Calculated properties

IrSi in Pnma, in the unit cell of NiSi by MS-B86bl → density of states within about 0.4 eV of the Fermi energy 0.448 states/eV per atom
Zn2In2S5 in R3m by r2SCAN+rVV10 → maximum phonon frequency 409 cm-1, highest Γ-point LO phonon wavenumber 409 cm-1
Ga2(SeO3)3 in P63/m, at 300 K by r²SCAN → lattice contribution to the thermal conductivity along a within one grain of size 100 nm 2.2 W/m-K, phonon thermal conductivity in the b direction inside one 100 nm grain 2.2 W/m-K, lattice thermal conductivity along the c axis within a single 100 nm grain 4.6 W/m-K
FeCo6Pt in C2/m by r²SCAN → principal component of the electric field gradient at the iron site 1.03 ×10²¹ V/m²
Au2GaSb in R3m by r²SCAN → L* (CIELAB colour) 90, CIELAB a* -1, b* 2, C*ab 2
amorphous 70.3SiO2–9.9P2O5–19.8TiO2 (mol%) by r²SCAN (remark: a learned potential made the glass) → static relative permittivity εr 5.457
MgIn2GeN4 in I-42m by r²SCAN → elastic tensor component C11 211 GPa, elastic tensor component C12 113 GPa, elastic tensor component C13 127 GPa, elastic tensor component C33 186 GPa, elastic tensor component C44 107 GPa, elastic tensor component C66 95.1 GPa
ordered Hg0.5Zn0.5S in P-4m2 by r²SCAN → B/G ratio 3.03, longitudinal wave velocity 4.01 km s⁻¹, vt 1.92 km s⁻¹, average sound velocity 2.16 km s⁻¹, ΘD 227 K, κL,min 0.55 W/m-K
MgF2 in Pbcn, F-site Cl, growth conditions giving the lowest defect formation energy by r2SCAN with HSE06 band edges → E_form (EF at midgap) 1.27 eV
Pt2Te in P63/mmc by r²SCAN → principal component of the electric field gradient at the tellurium site -2.20 ×10²¹ V/m², Te quadrupolar asymmetry parameter ηQ 0.00
KTiO(AsO4) in Pna21 by r²SCAN → computed band gap 3.6 eV [lab value: optical gap = 3.22 eV (along b, polarized transmission)]
Ta2PdSb3 in P-4m2, in the unit cell of Hf2PdSb3 by r2SCAN-L → density of states within about 0.2 eV of the Fermi energy 0.744 states/eV per atom
trirutile Bi2MgO6(100) contacted by hexagonal Hf(10-10) by r2SCAN+rVV10 with HSE06 band edges (remark: this method failed a lab check: a barrier's change between two metals on one substrate) → n-SBH -1.35 eV, p-SBH 2.42 eV
BaAgInP2 in C2/m by r2SCAN+rVV10 → principal component of the electric field gradient at the indium site 10.2 ×10²¹ V/m², In quadrupolar asymmetry parameter ηQ 0.43, abs(CQ) for In 190 MHz, highest-frequency In NQR line 31.2 MHz
C10H8N2 in P21/c by r2SCAN+rVV10 → C 2p electron count per atom (filled states) 2.7, centre of gravity of the occupied C 2p states with respect to the top of the valence band -4.17 eV, H 1s electron count per atom (filled states) 0.7, centre of gravity of the occupied H 1s states with respect to the top of the valence band -4.97 eV, N 2p electron count per atom (filled states) 3.0, centre of gravity of the occupied N 2p states with respect to the top of the valence band -4.26 eV
BaNiO2 in Cmcm by GGA-PBEsol → computed maximum bandgap in the neighbourhood of the Fermi energy 0.305 eV, computed highest occupied to lowest unoccupied eigenvalue gap 0.305 eV
AlBr3 in P21/c by HSEsol (remark: it relaxed far from the starting structure) → computed band gap 5.5 eV
Ca2Cu2Al in Immm by r²SCAN → principal component of the electric field gradient at the calcium site -1.34 ×10²¹ V/m², Ca quadrupolar asymmetry parameter ηQ 0.60, abs(CQ) for Ca 1.32 MHz, highest-frequency Ca NQR line 0.273 MHz, principal component of the electric field gradient at the copper site 5.38 ×10²¹ V/m², Cu quadrupolar asymmetry parameter ηQ 0.27
La2RhCu in Amm2 by r²SCAN → bare plasma frequency ωpl 4.17 eV, Fermi velocity vF (rms) 4.84 ×10⁵ m/s, product of resistivity and mean free path 14.1 ×10⁻¹⁶ Ω m², smallest principal plasma frequency 3.63 eV, max. plasma freq. 4.56 eV, resistivity scaling figure of merit ρλ for the best axis 11.4 ×10⁻¹⁶ Ω m²
RbAlSe2O8 in P-3m1, at 8 GPa by TASK (remark: doubtful) → hole conductivity effective mass (directional harmonic mean) 2.047 m₀
K2NiP2 in Cmcm by HSE06 → high-frequency dielectric constant 5.96, index of refraction (n) 2.44, linear birefringence 0.565, sub-gap reflectivity R 0.176, αe 18.2 Å³ per formula unit
diamond-cubic Ge in Fd-3m, S on Ge's site next to Si on Ge's site by HSE06 → (+1/+2) level relative to the valence band maximum 0.23 eV, (+1/+2) level's depth below the conduction band minimum 0.52 eV, (0/+1) level relative to the valence band maximum 0.42 eV, (0/+1) level's depth below the conduction band minimum 0.33 eV
Ba2SrV2O8 in R-3m by DD-r2SCANH → computed band gap 6.8 eV
RbCeSeS in R3m by r2SCAN+rVV10 → cerium site moment 1.00 μ_B